DFT results

formula, symmetry, system, functional, result, measured
CH8N10, P-1, -, HSE06, calculated least direct gap 6.26 eV; calculated band gap with spin-orbit coupling 6.25 eV, -
LuBiO4, P2/c, -, r²SCAN, calculated least direct gap 1.02 eV; calculated band gap with spin-orbit coupling 0.94 eV, -
K2ZnF4, I4/mmm, -, HSE06, calculated least direct gap 8.13 eV; calculated band gap with spin-orbit coupling 6.80 eV, -
Cd(OH)F, P212121, -, HSE06, calculated least direct gap 3.87 eV; calculated band gap with spin-orbit coupling 3.78 eV, -
C9H16O5, P21, -, HSE06, calculated least direct gap 7.27 eV; calculated band gap with spin-orbit coupling 7.27 eV, -
CsGdHgSe3, Cmcm, on the r2SCAN+rVV10 structure, LC-ωPBE, calculated least direct gap 6.88 eV, "band gap = 2.53 eV (orthorhombic, single crystal, (001) face)"
NaCl-type BaPo, -, -, HSE06, calculated least direct gap 2.54 eV; calculated band gap with spin-orbit coupling 1.26 eV; calculated least direct gap with spin-orbit coupling 1.80 eV, -
C18H20N4O8, P-1, -, HSE06, calculated least direct gap 3.05 eV; calculated band gap with spin-orbit coupling 3.01 eV, -
PbCl2-type SnCl2, -, -, r2SCAN0, calculated least direct gap 5.00 eV, "band gap = 3.9 eV (300 K, diffuse reflectance)"
In2F3, C2/m, -, HSE06, calculated least direct gap 2.63 eV; calculated band gap with spin-orbit coupling 1.57 eV, -
HgVTeO6, C2/c, -, HSE06, calculated least direct gap 2.96 eV; calculated band gap with spin-orbit coupling 2.90 eV, -
Ge7Si9, P1, -, HSE06, calculated least direct gap 1.10 eV; calculated band gap with spin-orbit coupling 0.99 eV, -
Cs4SrGe3Se9, R3, -, r2SCAN+rVV10, calculated least direct gap 2.37 eV, -
cubic BaF2, Fm-3m, -, HSE06, calculated least direct gap 8.87 eV, smallest direct gap = 11.0 eV (far-UV reflectance)
FePtBr6, C2/c, -, HSE06, calculated least direct gap 2.01 eV; calculated band gap with spin-orbit coupling 2.02 eV, -
Rb2InTiCl6, P21/c, -, r2SCAN+U+rVV10, calculated least direct gap 1.77 eV, -